Simulation summary

In4Sn3Bi2 in C2/m by r2SCAN+rVV10 -> formation energy 0.06 eV/atom
Rh2CuBi in Fm-3m by r2SCAN -> states at the Fermi level 0.76 per eV per atom
GaAlAsSb(010) surface in Cm, 10.6 Å thick film by MS1 (remark: doubtful) -> density of states within about 0.2 eV of the Fermi level 0.330 states/eV per atom
SrYScTe4 in P2/m, at 300 K by r2SCAN+rVV10 -> lattice thermal conductivity within one 100 nm grain (a) 2.6 W/(m K), lattice thermal conductivity within one 100 nm grain (b) 2.9 W/(m K), lattice thermal conductivity within one 100 nm grain (c) 1.7 W/(m K)
Rb2AgYF6 in P21/c by r2SCAN -> mean electron effective mass 0.59 m_e
I-42m Cu2ZnGeS4(110) on F-43m CdS(110) by r2SCAN+rVV10 with HSE06 band edges -> valence offset (film less substrate) 0.40 eV, conduction offset (film less substrate) -0.05 eV
Ca2Bi10O17 in P1 by r2SCAN+rVV10 and r2SCAN -> strongest infrared line 262 cm-1, strongest infrared line's intensity 2373 km/mol, total infrared intensity 27497 km/mol, highest polar longitudinal frequency 682 cm-1
InCrTeO6 in P-31c by r2SCAN+U -> bulk modulus 176 GPa
BaSn3S4 in P2_1/c by HSE06 -> calculated least direct gap 1.46 eV
Ba3LaSb2O9 in P-3m1 by r2SCAN -> quadrupole coupling size (Sb) 83.3 MHz, highest NQR line (Sb) 25.0 MHz
Na3PdSc3O8 in R-3m by r2SCAN -> volume 12.2 Å³/atom
C6H8MnN10O2 in Aea2 by r2SCAN+rVV10 -> net magnetic moment 0.00 μB/atom
Sc5Se6 in C2/m by r2SCAN -> phonon-limited resistivity at 300 K 35.5 μΩ cm
A15 V3As(110) surface in Pm-3n, outermost layer V, subsurface V and V by r2SCAN -> work function 3.71 eV
Ti2NiIr2CuAl2 in P-4m2 by r2SCAN -> states at Fermi level with spin-orbit coupling 0.41 per eV per atom, cohesive energy with spin-orbit coupling 5.50 eV/atom
Sr2Au3Sn4Ge in P-4m2 by r2SCAN -> width of hyperbolic range 0.00 eV, mean interband ε2 from 800 to 2500 nm 41
MgAs2O6 in P-31m by r2SCAN -> mean phonon frequency (Mg) 271 cm-1, mean phonon frequency (As) 327 cm-1, mean phonon frequency (O) 532 cm-1
Ca5Mg4 in C2/m by r2SCAN -> formation energy -0.04 eV/atom
Cr3Mn2Ga2 in R-3m by HSE06 -> calculated band gap 0.00 eV
Pb2OF2 in P4_2/nmc by r2SCAN -> vibrational free energy (50 K) 32 meV/atom, vibrational free energy (100 K) 27 meV/atom, vibrational free energy (200 K) 5 meV/atom, vibrational free energy (298 K) -28 meV/atom, vibrational free energy (600 K) -169 meV/atom, vibrational free energy (1000 K) -416 meV/atom
tetragonal InGaP2 (001) [zincblende (100)]/cubic GaP (100), coincidence cell 2 by r2SCAN+rVV10 -> shortest distance across 2.35 Å, interface dipole 0.00 eV
C6H7ClO3 in P1 by HSE06+BSE -> binding energy of the lowest direct exciton 2.297 eV, energy of the lowest bright exciton 5.636 eV, refractive index at 589 nm with excitons 1.693
CdSnF6 in R-3, substitutional Li impurity at the Cd site, growth conditions most conducive to defect formation by r2SCAN with HSE06 band edges (remark: further charges may be stable) -> formation energy with Fermi level at valence band top (charge +1) 1.89 eV, formation energy with Fermi level at valence band top (charge 0) 1.03 eV, formation energy with Fermi level at valence band top (charge -1) 3.57 eV
C28H14O6 in P2_1/c, pressurized to 4 GPa by PET-OMAD-S+D3(BJ) (machine-learned potential) -> volume 8.0 Å³/atom; vs expt.: C28H14O6 (P21/c) at ambient pressure: volume = 10.24 Å³/atom (diffraction)
TaWN2 in P-3m1 by MACE-MPA-0 (machine-learned potential) -> formation energy -0.57 eV/atom
Ba2AuZn3Ge4 in P-4m2 by r2SCAN -> wavelength (dip in reflectance) 700 nm, reflectance (dip in reflectance) 44 %
InGaAs (In fraction 0.8125)/GaAsSb (Sb fraction 0.5) on a (001) GaAs0.5Sb0.5 substrate by HSE06 + spin-orbit coupling -> electron barrier from the first layer into the second 0.596 eV, hole barrier from the first layer into the second -0.268 eV, calculated first layer's gap 0.426 eV, calculated second layer's gap 0.754 eV
La3BeTiS7 in P6_3 by r2SCAN -> band centre from the valence band top (filled shells, S 3p) -3.33 eV
MgMoSe4 in P2/c by LDA -> formation energy -0.46 eV/atom
thortveitite-type Zn2V2O7, free carriers (electrons) by HSE06 + spin-orbit coupling -> Seebeck coefficient at 300 K (doping 1e+18 per cm³) -627 μV/K, Seebeck coefficient at 300 K (doping 1e+19 per cm³) -431 μV/K, Seebeck coefficient at 300 K (doping 1e+20 per cm³) -255 μV/K, Seebeck coefficient at 300 K (doping 1e+21 per cm³) -132 μV/K
NbZn in P4/mmm by OFR2 -> volume 15.6 Å³/atom
YMgTl in P-62m, free carriers (electrons) by r2SCAN + spin-orbit coupling (remark: The undoped crystal's own electrons and holes change the coefficient by 10 μV/K or more up to 10²⁰ per cm³ at 300 K, up to 10²¹ at 600 K and up to 10²¹ at 900 K, and the second set's often at heavier doping and lower temperature too. Those values hang on the overlap, and on giving electrons and holes the same relaxation time. r2SCAN can close a real gap. HSE06 gives these bands no gap) -> highest power factor over relaxation time (300 K) 7.4 ×10¹⁰ W/(m K² s), highest power factor over relaxation time (600 K) 21 ×10¹⁰ W/(m K² s), highest power factor over relaxation time (900 K) 25 ×10¹⁰ W/(m K² s)